First-principles data

Within r2SCAN meta-GGA, tetragonal TiMoSi₂ [P4/nmm] is found to have a formation energy of -0.44 eV/atom. Within r2SCAN meta-GGA, olivine Tm₂ZnS₄ is found to have a highest polar longitudinal frequency of 372 cm-1. CuNiSe4 [C2/m] was studied in r2SCAN meta-GGA, where its interband ε2 (0.5 eV) equals 61, its interband ε2 (0.75 eV) equals 69, its interband ε2 (1 eV) equals 61, its interband ε2 (1.25 eV) equals 42, its interband ε2 (1.5 eV) equals 31 and its interband ε2 (2 eV) equals 19. α-AgSbS2 [C2/c] was studied in r2SCAN meta-GGA, where its largest Pockels coefficient equals 0.00 pm/V, its largest n3r equals 0.00 pm/V and its largest n3r over the permittivity along the field equals 0.00 pm/V. Within r²SCAN+SOC, orthorhombic V₆FePt [Amm2] is found to have a magnetic anisotropy constant of 0.40 MJ/m³, a magnetic anisotropy energy of 0.044 meV per magnetic atom and a spin magnetisation of 0.16 T. tetragonal Nd₅GaTe₄ [I4/m] was studied in r²SCAN+rVV10, with independent particles, where its film's extinction coefficient k at 365 nm equals 1.23 and its film's refractive index n at 365 nm equals 2.69. Within r2SCAN meta-GGA, monoclinic V₂CoRhGe₂ [Pm] is found to have a shear modulus of 78.9 GPa, a Young's modulus of 208 GPa, a Poisson ratio of 0.32, a density of 7.66 g/cm³, a hydrostatic bulk modulus of 189 GPa and a universal anisotropy index of 0.14. Within r²SCAN+rVV10, R-3 MgPSe3(0001) on P63/mmc MoTe2(0001) is found to have a work of separation of 0.305 J/m², a shortest distance across of 3.97 Å and an interface dipole of -0.128 eV. half-Heusler ThNiSn (temp. 300 K) was studied in r2SCAN meta-GGA, where its frequency below which heat is carried in 100 nm grains (50%) equals 71 cm-1 and its frequency below which heat is carried in 100 nm grains (90%) equals 109 cm-1. Within r2SCAN meta-GGA, monoclinic LaAl₃O₆ [C2/c] is found to have a nearest neighbours (Al–O) of 1.72 Å and a nearest neighbours (La–O) of 2.36 Å. monoclinic Cs₃Bi₂ [C2/c] was studied in r²SCAN+rVV10, where its field gradient Vzz (Bi) equals 64.5 ×10²¹ V/m², its field gradient's asymmetry (Bi) equals 0.98, its quadrupole coupling size (Bi) equals 658 MHz and its highest NQR line (Bi) equals 101 MHz. Within r2SCAN meta-GGA, triclinic CaZn₂(AsO₄)₂ [P1̄] is found to have a hole mass (at 16° from [011]) of 5.2 m_e, a hole mass (at 15° from [101]) of 10 m_e and a hole mass (at 20° from [110]) of 22 m_e. Within r2SCAN meta-GGA, orthorhombic SrAu₃ [Pnma] is found to have a field gradient Vzz (Sr) of 3.66 ×10²¹ V/m², a field gradient's asymmetry (Sr) of 0.75, a quadrupole coupling size (Sr) of 27.0 MHz and a highest NQR line (Sr) of 4.28 MHz. Within r2SCAN meta-GGA, monoclinic AgPtF₆ [C2/m] is found to have a net magnetic moment of 0.00 μB/atom. Mn5CuAl6 [Cmmm] was studied in r2SCAN meta-GGA, where its resistivity times mean free path along worst axis equals 27.2 ×10⁻¹⁶ Ω m² and its spin polarisation of current equals -44 %. tetragonal ScHf₄N₅ [I4/m] was studied in r2SCAN meta-GGA, where its states at Fermi level with spin-orbit coupling equals 0.28 per eV per atom and its cohesive energy with spin-orbit coupling equals 7.18 eV/atom. Ir5Ni [P4/mmm] was studied in GGA-PBEsol, where its lowest optical phonon at the zone centre (negative if imaginary) equals 81.55 cm⁻¹. Within r²SCAN+SOC, VPd8 [I4/mmm] is found to have a magnetic anisotropy constant of 0.12 MJ/m³ and a magnetic anisotropy energy of 0.099 meV per magnetic atom. triclinic C₇H₃ClN₂O₂ [P1̄] ((001) in-plane biaxial strain of +2.25%) was studied in r²SCAN+D3(BJ), where its computed band gap equals 2.86 eV. Within r2SCAN meta-GGA, hexagonal SrZnSn [P6₃/mmc] is found to have a percent change of axes for 1 percent of volume (a) of 0.21 and a percent change of axes for 1 percent of volume (c) of 0.59. MnCrV4O12 [P1] was studied in r²SCAN+U (remark: without LO-TO splitting), where its highest zone-center phonon frequency equals 935 cm-1. As measured, AgAlSe2 (I-42d) has a band gap of 2.55 eV. tetragonal AgAlSe₂ [P4₂/m] was studied in RS-DDH, where its computed band gap equals 3.87 eV. Within HSE06 hybrid DFT, Ba6Co11Ga2O26 [P-3m1] is found to have a computed least direct gap of 2.39 eV. Within r2SCAN meta-GGA, monoclinic ZrPO₄ [Cm] (temp. 300 K) is found to have a frequency below which heat is carried in 100 nm grains (50%) of 80 cm-1 and a frequency below which heat is carried in 100 nm grains (90%) of 202 cm-1. Bi on Y's site in amorphous Y2O3 (mean over sites) was studied in HSE06 hybrid DFT (remark: this method failed its lab check; a learned potential made the glass), where its transition level above valence band (+2/+1) equals 1.68 eV, its transition level below conduction band (+2/+1) equals 3.52 eV, its transition level above valence band (+1/0) equals 1.25 eV, its transition level below conduction band (+1/0) equals 3.95 eV, its transition level above valence band (0/-1) equals 4.00 eV and its transition level below conduction band (0/-1) equals 1.19 eV. A random alloy of ZnTi0.375Ge0.625O3 [R-3] was studied in r2SCAN meta-GGA, where its mixing energy equals 14.2 meV/atom, its interaction parameter equals 0.303 eV per shared site, its density equals 5.85 g/cm³ and its volume above Vegard's law equals 0.1 %. Within r2SCAN meta-GGA, monoclinic KTl₂TaO₄ [Cm] ((001) in-plane biaxial strain of -1%) is found to have a computed smallest direct gap of 3.549 eV. Within HSE06 hybrid DFT, orthorhombic C₈H₆CdCl₂N₄ [Cmcm] is found to have an electronic permittivity of 3.07, a refractive index of 1.75, a birefringence of 0.351, a reflectance below the gap of 0.075 and an electronic polarisability of 24.4 Å³ per formula unit. Within rVV10, trigonal Zr₂SnSSe₅ [P3m1] is found to have a hole mass (harmonic mean over directions) of 0.292 m_e, a shear modulus (Hill average) of 19.88 GPa, a Young's modulus (Hill average) of 50.16 GPa, an elastic constant C11 of 106.2 GPa and an elastic constant C12 of 26.04 GPa. hexagonal YPt₂Sn [P6₃/mmc] was studied in r2SCAN meta-GGA, where its phonon-limited resistivity at 300 K equals 17.0 μΩ cm. Within BEEF-vdW, tetragonal SrCo₂As₂ [I4/mmm] is found to have a density of states within about 0.2 eV of the Fermi level of 0.621 states/eV per atom, a spin polarisation near the Fermi level of 25.10 % and a largest spin moment on one atom of 0.582 μB. Within MACE-MPA-0 (machine-learned potential), BaSrBi2O2Se3 [Cm] is found to have a lowest optical phonon at the zone centre (negative if imaginary) of 28.90 cm⁻¹.